Crystal, Symmetry, Case, experiment, Theory, Result
CrN (100) on a rhombohedral GeTe (11-20) substrate, -, -, -, r²SCAN+rVV10, work of separation (WoS) 0.83 J/m^2; shortest nearest-neighbour distance across the interface 2.66 Å; interface dipole potential step ΔV -0.37 eV
Sb2Te3, "Pnma, #62", -, "Sb2Te3 (R-3m): formation enthalpy -59.05 kJ/mol, or -0.1224 eV/atom (powder, 298 K, EMF with glycerol electrolyte)", HSE06+D3, ΔHf -0.09 eV atom⁻¹
Ba6ZnAl, "I4/mmm, #139", -, -, r²SCAN, crystal density 3.79 g/cm^3
La2Cu2O2TeS, P4mm, "Mg on La's site, site 1b at 0.5 0.5 0.27", -, HSE06, acceptor ionization energy (0/−1) 0.03 eV; (0/−1) defect level below the bottom of the conduction band 2.27 eV
Ag6HgF12, R-3, -, -, r²SCAN, average Bader volume per Ag atom 17.2 Å^3; average Bader volume per Hg atom 18.0 Å^3; average Bader volume per F atom 13.7 Å^3
Ta2O5, "Cmmm, #65", "+3.6% shear, axes [100] and [010]", unstrained Ta2O5 (phase not stated): band gap 3.9 eV, HSE06, computed band gap 3.72 eV
C22H28I2N4O2PtS2, P-1, -, -, r²SCAN+rVV10, E(VB) − E(VB−1) 0.07 eV
MgIr8Al7, "R-3m, #166", -, -, r²SCAN, bulk modulus K 240 GPa
TaRh2, "Cmcm, #63", "(010) biaxial strain, ε = -3.6%", -, PBEsol, average volume per atom 14.3 Å³ per atom
Ti3Rh, Cmcm, -, -, PET-OMAD-S (machine-learned potential), lowest optical phonon frequency at Γ (imaginary shown as negative) 105.9 1/cm
Pd2P, "Fm-3m, #225", -, -, r²SCAN+rVV10, average volume per atom 15.2 Å³ per atom
Ti3Al, Pmmn, -, -, r²SCAN, color coordinate L* 79; color coordinate a* 1; b* value 0.00; CIELAB chroma C* 1
Sc6FeAl2, Fm-3m, -, -, "r²SCAN, Reuss's bound at 300 K", bulk modulus in the Reuss approximation at T = 300 K from the r2SCAN meta-GGA 61.5 GPa
CoPt3, "P-6m2, #187", -, -, r²SCAN, unscreened Drude plasma frequency ħω_p 7.06 eV; smallest principal Drude plasma energy ħω_p 5.24 eV; LSPR quality factor −ε′/ε″ (λ = 633 nm) 0.62; αs (opaque sample) 27 %; T_vis of a 10 nm film 18 %; spectral width of the indefinite-permittivity range 0.00 eV
Pd5SnSb, "P4/mmm, #123", -, -, r²SCAN, electronic DOS at the Fermi energy 0.39 per eV per atom
K3CaMg2H9, "P-3m1, #164", -, -, r²SCAN, distance to the convex hull 25 meV/atom; cohesive energy 2.33 eV atom⁻¹; crystal density 1.68 g/cm^3
Zn4SeS3, R3m, -, -, r²SCAN, bulk modulus K 75 GPa
Hf3Te2Se, "R32, #155", -, -, M06-SX, average volume per atom 21.6 Å³ per atom
SrMg2F6, "P-31m, #162", -, -, r²SCAN, ΔHf -3.95 eV atom⁻¹
BaRhIn2, "Cmcm, #63", -, -, r²SCAN, electrical resistivity at 300 K 30.0 μΩ cm
GdCu2O4, "C2/c, #15", 600 K, -, r²SCAN, phonon frequency at 50% of cumulative κ_lat (grain size 100 nm) 75 1/cm; phonon frequency at 90% of cumulative κ_lat (grain size 100 nm) 237 1/cm
PuWB4, "Pbam, #55", -, -, r²SCAN, magnitude of ms(Pu) with SOC 4.07 μ_B
Zr10CrW, P-1, -, -, PBEsol+DMFT, largest screened d-shell local moment in the paramagnetic phase 0.768 μ_B; largest equal-time local magnetic moment of any d shell 2.125 μ_B; mass enhancement factor 1.093
MnFePt2Ni4, "C222, #21", -, -, HSE06, computed band gap 0.00 eV